Computed values

r²SCAN predicts that tetragonal Co<sub>3</sub>Au<sub>5</sub> (P4mm, #99) has a mean density of states in a window of roughly ±0.2 eV centred on E<sub>F</sub> of 0.529 states/eV per atom, a spin polarization near the Fermi level of -44.66 % and a largest atomic spin magnetic moment of 2.143 Bohr magnetons.

r2SCAN+rVV10 gives KGe3TaO9 (P-6c2) a theoretical density of 4.54 g/cm^3, an E<sub>hull</sub> (compound itself excluded from the hull) of 55 meV per atom and a cohesive energy of the solid of 5.60 eV per atom.

HSE06 gives NaLiCu2Te2 (R3m) a calculated E<sub>gap</sub> of 1.65 eV.

r²SCAN gives tetragonal Na<sub>2</sub>SrP<sub>4</sub>O<sub>12</sub> (P4/nbm, #125) a theoretical density of 3.08 g/cm^3, an E<sub>hull</sub> (compound itself excluded from the hull) of -4 meV per atom and a cohesive energy of the solid of 5.29 eV per atom.

r²SCAN gives Ba4Fe2Po2O11 (Cm) a maximum atomic magnetic moment μ<sub>max</sub> of 3.52 Bohr magnetons, a magnetization of 0.00 T and an energy change from FM to the most stable non-FM ordering of -16 meV per magnetic atom.

r²SCAN predicts that cubic La<sub>2</sub>ZnTiO<sub>6</sub> (lanthanum zinc titanate) (Fm-3m, #225) has a heat of formation of -3.18 eV per atom.

r²SCAN predicts that tetragonal TiCu (P4/mmm, #123) (lattice fixed to that of TiAl) (remark: doubtful) has a magnetic moment of 0.50 Bohr magnetons per atom.

r²SCAN predicts that BaSrHf2O6 (Imm2) has a theoretical density of 7.95 g/cm^3 and a cohesive energy of the solid of 7.00 eV per atom.

r²SCAN gives orthorhombic NaTl<sub>2</sub>LuF<sub>6</sub> (Pmma, #51) a theoretical density of 7.07 g/cm^3, an E<sub>hull</sub> (compound itself excluded from the hull) of 33 meV per atom and a cohesive energy of the solid of 4.58 eV per atom.

HSEsol gives HfICl (Pnma) a calculated E<sub>gap</sub> of 1.28 eV.

PBE gives cubic Gd<sub>2</sub>CdS<sub>4</sub> (Fd-3m, #227) an atomic volume of 26.4 A^3/atom.

r²SCAN gives tetragonal GdZnAsO (P4/nmm, #129) a heat of formation of -2.00 eV per atom.

G0W0 from r2SCAN, before the exciton gives Cs2HBr (Pmma) a one-shot GW bandgap before subtracting the exciton binding energy of 5.52 eV.

r²SCAN predicts that half-Heusler HfPtGe (F-43m, #216) has a magnetic moment of 0.00 Bohr magnetons per atom.

r²SCAN predicts that BaHI (P4/nmm) (remark: without LO-TO splitting) has an ω<sub>max</sub>(Γ) of 811 cm⁻¹.

HSE06@PBE predicts that monoclinic Na<sub>2</sub>ZnSiO<sub>4</sub> (sodium zinc orthosilicate) (Pc, #7) ((001)-plane biaxial strain: +2.4%, cell clamped out of plane) has a calculated E<sub>gap</sub> of 4.91 eV.

vdW-DF2 predicts that triclinic C<sub>3</sub>S<sub>2</sub>Cl<sub>4</sub> (P-1, #2) has a theoretical density of 1.93 g/cm^3.

PBEsol gives Pb (Fm-3m) an atomic volume of 29.8 A^3/atom. Measurements on it find a volume of 30.32 Å³/atom (diffraction).

r2SCAN+U predicts that Rb3MnF6 (I41/a) has a theoretical density of 4.00 g/cm^3 and an E<sub>hull</sub> (compound itself excluded from the hull) of -15 meV per atom.

PET-OMAD-S (machine-learned potential) predicts that zircon-type LuVO4 (I41/amd) (at 3 GPa) has an elastic stiffness c11 of 158.1 GPa, an elastic stiffness c12 of 54.42 GPa, an elastic stiffness c13 of 64.69 GPa, an elastic stiffness c33 of 280.0 GPa and an elastic stiffness c44 of -31.71 GPa.

PBEsol gives antifluorite dirubidium selenide an effective mass of electrons of 0.31 m_e.

revPBE+D3(BJ) predicts that a sheet of CuSnO2 (P4mm) (1 layer) has an energy of cleavage of 0.61 J m-2.

PBEsol predicts that halite (common salt) has a calculated smallest direct gap of 5.020 eV. When it is measured, the band gap is 8.97 eV.

rSCAN gives β-carborundum a calculated E<sub>gap</sub> of 1.74 eV. In experiments on it, the band gap is 2.36 eV (3C, 300 K).